First-principles data

DFT-r2SCAN gives ZrPtAl [P-62m] a color coordinate L* of 78, an a* coordinate in CIELAB color space of 1, a CIE b* of -2 and a C* (CIELAB color) of 2. DFT-r2SCAN gives La3Pt2Cu2Si4 [Immm, No. 71] a C44 of 62.9 GPa, a C55 of 60.4 GPa and a C66 of 33.7 GPa. DFT-r2SCAN gives BaC2 (barium carbide) [C2/c, No. 15] an incompressibility of 41 GPa. r2SCAN+U shifted to the HSE06 gap gives Ba4UTi3O12 [I4/mmm, No. 139] a calculated absorption onset energy minus bandgap of 0.28 eV, an α_direct at λ = 589 nm of 9.8 per μm and a η_max of an ideal 0.5 μm thick solar cell (direct transitions only) of 22.4 %. DFT-r2SCAN gives Na3In(PO4)2 [C2/m, No. 12] a ΔE_hull of 0.0 meV atom⁻¹, an E_coh of 4.89 eV atom⁻¹ and a density ρ of 3.74 g/cm3. DFT-r2SCAN predicts that NaScS2 [R-3m, No. 166] has a r2SCAN Boltzmann-transport lattice thermal conductivity κ_l along the best-conducting direction at 300 K of 8.04 W/m-K. DFT-r2SCAN gives Y4Zn2In5 [P2/m, No. 10] an Y 4d partial density of states at the Fermi level per eV per Y atom of 1.05, a Zn 3d partial density of states at the Fermi level per eV per Zn atom of 0.020, an In 5s partial density of states at the Fermi level per eV per In atom of 0.031 and an In 5p partial density of states at the Fermi level per eV per In atom of 0.36. GW (G₀W₀@PBE) gives B2 TiAl [Pm-3m] a calculated bandgap energy of 0.00 eV. In experiments on TiAl (P4/mmm), the band gap is 0 eV (metallic, no gap). DFT-r2SCAN gives EuSnF7 [P21/c, No. 14] a magnitude of the Eu spin magnetic moment with spin-orbit coupling of 5.84 Bohr magnetons and a total spin moment M_spin with spin–orbit coupling (SOC) of 5.98 μB per formula unit. r2SCAN+U gives K2Cu3Ge5O14 [P-1, No. 2] a K 3p orbital occupancy per atom of 6.0, a normalized first moment of the occupied K 3p projected density of states about the VBM of -12.50 eV, a Cu 3d orbital occupancy per atom of 9.2, a normalized first moment of the occupied Cu 3d projected density of states about the VBM of -3.24 eV, a Ge 4s orbital occupancy per atom of 0.6 and a normalized first moment of the occupied Ge 4s projected density of states about the VBM of -8.21 eV. DFT-r2SCAN gives Ti6FeGa2 [P-62m, No. 189] a minimum titanium–iron bond distance d_min of 2.40 Å and a minimum titanium–gallium bond distance d_min of 2.73 Å. r2SCAN+rVV10 gives C8H8AgF3N4O3S [P-1, No. 2] a C45 of -0.8 GPa, a C46 of -1.4 GPa and a C56 of -0.7 GPa. DFT-r2SCAN predicts that the (100) surface of Hf6Al2O [Fm-3m] has a surface energy σ of 1.93 J/m^2. r2SCAN+rVV10 predicts that amorphous silicon aluminum oxynitride (Si0.89Al0.11O0.248N1.131) (remark: a learned potential made the glass) has a density ρ of 3.015 g/cm3, a Young's modulus (Y) of 231.997 GPa, an average cation coordination of 4.063, an average bond length of 1.746 Å and a formation energy E_f of -1.396 eV atom⁻¹. r2SCAN+SOC gives electron carriers in Li4Ta3NbO12 [R3, No. 146] a largest ratio of power factor to scattering time at 300 K of 22 ×10¹⁰ W/(m K² s), a largest ratio of power factor to scattering time at 600 K of 32 ×10¹⁰ W/(m K² s) and a largest ratio of power factor to scattering time at 900 K of 33 ×10¹⁰ W/(m K² s). DFT-r2SCAN gives Sc3CSF [P21/m, No. 11] an EFG tensor eigenvalue V_zz for F of -2.35 ×10²¹ V/m² and a F quadrupolar asymmetry parameter η_Q of 0.11. PET-OMat-S (machine-learned potential) gives AgLi8 [I4/mmm, No. 139] an incompressibility of 17 GPa. MACE-MPA-0 (machine-learned potential) predicts that TlGaAlP3 [P3m1] has a lowest zone-centre optic mode frequency (negative when imaginary) of 48.08 cm^-1. DFT-r2SCAN predicts that Tl2U2O7 [Imma, No. 74] has a calculated smallest valence-to-conduction band separation at the same k-point of 1.99 eV and a calculated band-gap energy (incl. SOC) of 1.56 eV. DFT-HSE06 gives F on S's site in CuAlGeS4 [I-4] an ε(+1/0) − E_v of 1.23 eV, an E_c − ε(+1/0) of 1.75 eV, an ε(0/-1) − E_v of 1.53 eV and an E_c − ε(0/-1) of 1.44 eV. r2SCAN+rVV10 predicts that C12H34Gd2N2O26P4 [P-1, No. 2] has an opposite-spin valence band edge below the VBM of 0.01 eV and a width of the fully spin-polarized energy window above the CBM of 0.00 eV. r2SCAN shifted to the HSE06 gap gives Ca3NbN3 [Cmcm] a calculated absorption onset energy minus bandgap of 0.00 eV, a direct absorption edge (α = 10 μm⁻¹) of 1.24 eV and a η_max of an ideal 0.5 μm thick solar cell (direct transitions only) of 33.3 %. r2SCAN+rVV10 predicts that GeSb (germanium antimonide) [C2/m, No. 12] has a single-axis rms displacement u_rms (Ge, 0 K) of 0.044 Å and a single-axis rms displacement u_rms (Sb, 0 K) of 0.041 Å. DFT-PBEsol predicts that Rb2Se5 [C2/m, No. 12] has a formation energy from the elements of -0.60 eV atom⁻¹. r2SCAN+U predicts that SrLaMnNbO6 [Pc, No. 7] (remark: without LO-TO splitting) has a highest phonon wavenumber at q = 0 (without LO–TO splitting) of 731 cm^-1. DFT-r2SCAN predicts that Br in Ru at 500 K has a grain boundary segregation free energy of -1.659 eV, a most negative segregation energy of -1.923 eV and a volume change per solute atom of 5.021 Å3. r2SCAN+rVV10 gives WTe2 [Pnnm] a magnetic moment per atom of 0.00 μ_B/atom. DFT-r2SCAN gives Hf3RhO [Cmcm, No. 63] a C44 of 68.7 GPa, a C55 of 106 GPa and a C66 of 108 GPa. r2SCAN+U predicts that ErV3O9 [C2/c] has a formation energy from the elements of -2.70 eV atom⁻¹. DFT-r2SCAN predicts that VPt3 [Pm-3m] (-3% uniaxial strain along [001]) (remark: without LO-TO splitting) has a highest phonon wavenumber at q = 0 (without LO–TO splitting) of 198 cm^-1. optB88-vdW gives rutile-type ruthenium dioxide (+3% (110) biaxial strain, out-of-plane dimension fixed) an electronic density of states near the Fermi level (within about 0.2 eV) of 0.620 states/eV per atom. r2SCAN+rVV10 predicts that TiN (100)/TeO3 (10-11) (remark: this method failed a lab check: work of separation) has a work of separation per unit area of 3.49 J/m^2.